At the HSE06 level, Ta2SiC [Immm] shows a V/N of 15 Å³ per atom. At the EAM (force field) level, Pt5Mg [P4/mmm] shows a V/N of 16 Å³ per atom. At the HSE06 level, K2BaSnI6 [R3] (at 4 gigapascals) shows a V/N of 39 Å³ per atom. At the GAM level, Sc2GeTe4 [Fd-3m] shows a V/N of 34 Å³ per atom. According to r²SCAN, K2Cr2US6 [C2/m] has a V/N of 24 Å³ per atom. At the r²SCAN level, SrAu2InAl [I-4m2] shows a V/N of 23 Å³ per atom. At the PBEsol level, Y2Ni2Ga3 [C2/m] shows a V/N of 17 Å³ per atom. According to r²SCAN+rVV10, TlAsO3 [P-31c] has a V/N of 16 Å³ per atom. At the PBEsol level, CsLi2Bi [Pmmn] shows a V/N of 32 Å³ per atom. At the r²SCAN level, PbNbS2 [P63/mmc] shows a V/N of 22 Å³ per atom. When Ba4Y2Fe2O11 (Pmc21) is measured, the volume is 15.66 Å³/atom (diffraction). According to r²SCAN+U, Ba4Y2Fe2O11 [Pmc21] has a V/N of 16 Å³ per atom. At the PET-OMat-S (machine-learned potential) level, HfCuNi3Zn [R3m] shows a V/N of 13 Å³ per atom. At the r²SCAN level, Mo2Rh4Pt3 [C2/m] shows a V/N of 15 Å³ per atom. At the PBEsol level, Hf2CrNi [P4/mmm] shows a V/N of 16 Å³ per atom. In the lab, unstrained InGaO3 (P63/mmc) shows a volume of 11.42 Å³/atom (diffraction). According to HSE06, InGaO3 [P61] (-2% [0001] uniaxial strain) has a V/N of 16 Å³ per atom. According to HSE06, CaZrB4 [P6/mmm] has a V/N of 11 Å³ per atom. According to r²SCAN, La5Cu6O4S7 [Imma] has a V/N of 18 Å³ per atom. At the PBEsol level, La2YCu3O6 [C2/m] shows a V/N of 17 Å³ per atom. At the r²SCAN+U level, LiCaCu2Cl6 [P-1] shows a V/N of 23 Å³ per atom. At the PBEsol level, ZrTaNb4N6 [P-6m2] shows a V/N of 11 Å³ per atom. At the PBEsol level, Fe3Pd3Co2 [Pmmm] shows a V/N of 12 Å³ per atom. At the r²SCAN level, Cd4La3YPd8 [R-3m] shows a V/N of 22 Å³ per atom. According to rVV10, VS2H [R3m] (+3% [1-100] uniaxial strain) has a V/N of 14 Å³ per atom. According to r²SCAN, La2CoGa2 [C2/m] has a V/N of 23 Å³ per atom. According to HSE06, SnGe2SiO8 [Immm] has a V/N of 10 Å³ per atom. According to PET-OMat-S (machine-learned potential), NaCaLuH6 [P-6] has a V/N of 11 Å³ per atom. According to r²SCAN, YScNb3C4 [Cm] has a V/N of 14 Å³ per atom. At the vdW-DF3-opt1 level, Co4CuSe8 [F-43m] (+2.4% uniaxial strain along [001]) shows a V/N of 18 Å³ per atom. Experimentally, Ba2ZnWO6 (Fm-3m) has a volume of 13.37 Å³/atom (diffraction). At the PBEsol level, double perovskite Ba2ZnWO6 shows a V/N of 13 Å³ per atom. At the r²SCAN+rVV10 level, CsK3Se2 [Pmc21] shows a V/N of 36 Å³ per atom. According to PBEsol, WPd2NiGe2 [P-4m2] (at 12 gigapascals) has a V/N of 14 Å³ per atom. At the r²SCAN level, Y10RuIn3 [P63/mmc] shows a V/N of 29 Å³ per atom.